Calculated properties

NiMn2SnO6 (nickel manganese tin oxide) (No. 1) / r²SCAN+U (remark: without LO-TO splitting) / highest zone-center phonon: 630 cm⁻¹
intermetallic Ta5Fe (No. 65) / PBEsol (remark: without LO-TO splitting) / highest zone-center phonon: 196 cm⁻¹
intermetallic Pd7Ag4 (No. 12) / EAM (force field) (remark: without LO-TO splitting) / highest zone-center phonon: 197 cm⁻¹
MgCdHg3S5 (magnesium cadmium mercury sulfide) (No. 160) / PET-OMat-S (machine-learned potential) (remark: without LO-TO splitting) / highest zone-center phonon: 338 cm⁻¹
BaMgZn2F8 (barium magnesium zinc fluoride) (No. 2) / r²SCAN (remark: without LO-TO splitting) / highest zone-center phonon: 508 cm⁻¹
NiMgAs (nickel magnesium arsenide) (No. 216) / r²SCAN (remark: without LO-TO splitting) / highest zone-center phonon: 288 cm⁻¹
Na3CdF6 (sodium cadmium fluoride) (No. 146) / PBEsol (remark: without LO-TO splitting) / highest zone-center phonon: 388 cm⁻¹
Sc2GeS4 (No. 62) / r²SCAN (remark: without LO-TO splitting) / highest zone-center phonon: 376 cm⁻¹
InGaO3 (indium gallium oxide) (No. 148) / r²SCAN (remark: without LO-TO splitting) / highest zone-center phonon: 660 cm⁻¹
YOsGe3 (I4mm) / PBEsol (remark: without LO-TO splitting) / highest zone-center phonon: 293 cm⁻¹
intermetallic Ba2Au (No. 166) / PBEsol (remark: without LO-TO splitting) / highest zone-center phonon: 88 cm⁻¹
La4Pd2Zn2BC (No. 139), +2.4% uniaxial strain along [100], other dimensions held / r²SCAN (remark: without LO-TO splitting) / highest zone-center phonon: 798 cm⁻¹
Cs6OTe2 (No. 164) / PBEsol (remark: without LO-TO splitting) / highest zone-center phonon: 219 cm⁻¹
stannite-type Cu2CdSnTe4, +0.8% uniaxial strain along [001] / r²SCAN (remark: without LO-TO splitting) / highest zone-center phonon: 186 cm⁻¹; vs measured: unstrained Cu2CdSnTe4 (I-42m): highest zone-centre phonon 196 cm⁻¹ (powder, Raman)
Mg5ZnTe6 (magnesium zinc telluride) (No. 162), -2% uniaxial strain along [0001] / PBEsol (remark: without LO-TO splitting) / highest zone-center phonon: 299 cm⁻¹
TaPd8 (I4/mmm) / HSE06 (remark: without LO-TO splitting) / highest zone-center phonon: 215 cm⁻¹
Cs2K2HgSb2 (cesium potassium mercury antimonide) (No. 166) / PBEsol (remark: without LO-TO splitting) / highest zone-center phonon: 190 cm⁻¹
LuBrI2 (P21/m), on the lattice of LaBrI2 / PBEsol (remark: without LO-TO splitting) / highest zone-center phonon: 132 cm⁻¹
CoB (cobalt boride) (No. 62), +4.5% shear strain between [001] and [010] / MACE-MPA-0 (machine-learned potential) (remark: without LO-TO splitting) / highest zone-center phonon: 682 cm⁻¹
Na3As-type Na3Sb / PBEsol (remark: without LO-TO splitting) / highest zone-center phonon: 204 cm⁻¹
Rb4BeP2 (rubidium beryllium phosphide) (No. 166) / PBEsol (remark: without LO-TO splitting) / highest zone-center phonon: 851 cm⁻¹
La2Nb2C3 (lanthanum niobium carbide) (No. 12) / PET-OMat-S (machine-learned potential) (remark: without LO-TO splitting) / highest zone-center phonon: 569 cm⁻¹
MoGe (molybdenum germanide) (No. 221) / PBEsol (remark: without LO-TO splitting) / highest zone-center phonon: 205 cm⁻¹
intermetallic YCoAl5 (No. 123), +3% uniaxial strain along [100] / HSE06 (remark: without LO-TO splitting) / highest zone-center phonon: 400 cm⁻¹
AgPS (No. 62), +2.4% biaxial strain in the (001) plane / PET-OMAD-S (machine-learned potential) (remark: without LO-TO splitting) / highest zone-center phonon: 500 cm⁻¹
CaCuScSeS2 (Cmcm) / r²SCAN (remark: without LO-TO splitting) / highest zone-center phonon: 320 cm⁻¹
orthorhombic Cr3C2 / r²SCAN (remark: without LO-TO splitting) / highest zone-center phonon: 659 cm⁻¹
Y6MoO12 (R-3), +3% uniaxial strain along [11-20] / r²SCAN (remark: without LO-TO splitting) / highest zone-center phonon: 762 cm⁻¹
LuSeO3F (No. 11) / PBEsol (remark: without LO-TO splitting) / highest zone-center phonon: 840 cm⁻¹
AgIn3Sb2Te2 (No. 115) / PBEsol (remark: without LO-TO splitting) / highest zone-center phonon: 178 cm⁻¹
intermetallic Ru8Cu (No. 139) / PBEsol (remark: without LO-TO splitting) / highest zone-center phonon: 250 cm⁻¹
SrLa5F17 (strontium lanthanum fluoride) (No. 8) / r²SCAN (remark: has imaginary modes; without LO-TO splitting) / highest zone-center phonon: 441 cm⁻¹